Simulation summary

DFT-PBEsol gives monoclinic GeO8Ti3 in P2/m, No. 10 an average linear CTE at 300 K of 9.343 ppm/K, a Gruneisen gamma at 300 K of 2.054, a heat capacity at 300 K under constant pressure of 226.7 J/(mol K) and an absolute entropy at 298.15 K of 206.4 J/(mol K).

DFT-PBEsol gives NaCl-type tin arsenide (SnAs) (under 3 GPa) an average linear CTE at 300 K of 12.56 ppm/K, a Gruneisen gamma at 300 K of 1.834, a heat capacity at 300 K under constant pressure of 49.90 J/(mol K) and an absolute entropy at 298.15 K of 81.60 J/(mol K).

DFT-PBEsol predicts that hexagonal Os (osmium) in P6_3/mmc, No. 194 has an average linear CTE at 300 K of 4.699 ppm/K, a Gruneisen gamma at 300 K of 2.186, a heat capacity at 300 K under constant pressure of 24.22 J/(mol K) and an absolute entropy at 298.15 K of 31.86 J/(mol K). In the lab, Os (P63/mmc) shows a linear thermal expansion coefficient of 4.6 10⁻⁶/K (hcp, 273 to 373 K), a Grüneisen parameter of 2 (close-packed), a heat capacity of 24.7 J/(mol K) (298.15 K, evaluated compilation) and a standard entropy of 33 J/(mol K) (298 K).

DFT-PBEsol gives KTaO3 in R-3 an average linear CTE at 300 K of 11.77 ppm/K, a Gruneisen gamma at 300 K of 1.152, a heat capacity at 300 K under constant pressure of 98.90 J/(mol K) and an absolute entropy at 298.15 K of 115.45 J/(mol K). Experiment gives KTaO3 (Pm-3m) a heat capacity of 100 J/(mol K) (powder, 303.15 K, differential scanning calorimetry). Experiment gives KTaO3 (cubic perovskite, Pm-3m) a linear thermal expansion coefficient of 6.7 10⁻⁶/K (single crystal). Experiment gives KTaO3 (perovskite, Pm-3m) a Grüneisen parameter of 1.3 (single crystal, 298 K).